BN (P63mc, powder, 298.15 K): Standard enthalpy of formation from the elements of wurtzite BN, the starting phase, at 298.15 K, uncertainty 2.3 kJ/mol; the same source gives -266.8 kJ/mol for zinc-blende and -250.6 kJ/mol for hexagonal (P63/mmc) BN | measured | value -263.2 kJ/mol
AgSbS2 (C2/c, 298 K): Enthalpy of transformation at 298 K from ordered monoclinic alpha-miargyrite to cation-disordered cubic (rock-salt) beta-miargyrite, H(cubic) minus H(monoclinic), per mole of AgSbS2; positive means the monoclinic form is lower (uncertainty 1.4 kJ/mol). The product is the disordered cubic phase, not an ordered variant of it | measured | value 8.7 kJ/mol
CdS (P63mc, powder, 298 K): Enthalpy of the transition of CdS from wurtzite (greenockite) to zinc blende (hawleyite) at 298 K, per mole of CdS (positive means zinc blende lies higher; uncertainty 2.51 kJ/mol, so zero within error) | measured | value 1.14 kJ/mol
AlNi3 (Pm-3m, polycrystal, 1512 K): Partial molar enthalpy of mixing of Ni in slightly Al-poor Ni3Al with 10.0 at.% Pt replacing Ni (Ni-24.2Al-10.0Pt), at 1512 K, per mole of Ni relative to pure solid Ni; positive is endothermic | measured | value 6.7 kJ/mol
CeO2 (Fm-3m, 298 K): Regular-solution interaction parameter Ω for mixing ZrO2 into cubic CeO2, with ΔH_mix = Ω x(1−x) per mole of Ce1−xZrxO2, fitted to calorimetry over x = 0.05 to 0.75 (positive means mixing is endothermic) | measured | value 51 kJ/mol
CdCO3 (R-3c, powder): Enthalpy of mixing of Cd0.5Mg0.5CO3 with Cd and Mg ordered in alternate layers (dolomite-type order, R-3, not the random alloy) from 0.5 CdCO3 + 0.5 MgCO3, per mole of cations; negative means exothermic | measured | value -2.82 kJ/mol
SiO2 (P41212, powder, 298 K): Enthalpy of alpha-cristobalite (P41212) minus that of alpha-quartz (P3221) at 298 K, per mole of SiO2; positive means that quartz is lower, so changing cristobalite to quartz releases this heat | measured | value 2.84 kJ/mol
InAs (F-43m, 773 K): Regular-solution interaction parameter of InPxAs1-x at 773 K (the xi function, mixing enthalpy from InAs and InP divided by x(1-x)), nearly independent of composition; positive means that mixing is endothermic | measured | value 2.2 kJ/mol
Ti (P63/mmc): Partial molar enthalpy of solution of solid Al in hcp Ti at infinite dilution, per mole of Al (negative is exothermic), extrapolated from EMF data for 2.2-12.4 at.% Al at 923-1061 K | measured | value -130.8 kJ/mol
SiO2 (Cc, 298 K): Enthalpy of low tridymite (Cc) minus that of alpha-quartz (P3221) at 298 K, per mole of SiO2; positive means tridymite lies higher, so changing tridymite to alpha-quartz releases this much heat | measured | value 3.21 kJ/mol
SiO2 (C2/c, powder, 979 K): Enthalpy of the transition from beta-quartz (P6222) to coesite (C2/c) at 979 K, per mole of SiO2, +/- 0.39. Positive means coesite lies higher, so changing coesite to beta-quartz releases this heat | measured | value 1.27 kJ/mol
Nb (Im-3m): Activation energy for diffusion of dilute interstitial C in bcc niobium (migration barrier per mole of C, positive), from an Arrhenius fit over 1168 to 1567 K | measured | value 152 kJ/mol
NaBr (Fm-3m): Mixing enthalpy parameter A of rock-salt Na(Br,Cl) mixed crystals, equal to four times the excess enthalpy of the equimolar NaBr0.5Cl0.5 crystal per mole of formula units, relative to pure solid NaBr and NaCl. Positive means that mixing is endothermic. From a least-squares treatment of experimental heats of mixing and phase-equilibrium data | measured | value 5 kJ/mol
Se (P21/c, 0 K): Gibbs energy change at 0 K (there equal to the enthalpy change) on going from monoclinic Se8 (P21/c) to trigonal Se (P3121 or P3221), per mole of Se atoms; trigonal minus monoclinic, so negative means trigonal is more stable | measured | value -2.1 kJ/mol
Ag3SbS3 (R3c): Symmetric regular-solution parameter W for As-Sb mixing in pyrargyrite-proustite Ag3(Sb,As)S3, per mole of formula units (one As/Sb site); the excess Gibbs energy of mixing is W x(1-x) for As fraction x, and positive means mixing is unfavourable (uncertainty 0.60 kJ/mol) | measured | value 6 kJ/mol
LaTaO4 (Cmc21, powder): Hydration enthalpy of LaTaO4 with 1% Ca on La, per mole of H2O: water vapour fills one doubly charged O vacancy and leaves two interstitial protons, H2O(g) + V_O(2+) + O_O -> 2 OH_O(+); negative means exothermic; uncertainty 10 kJ/mol | measured | value -100 kJ/mol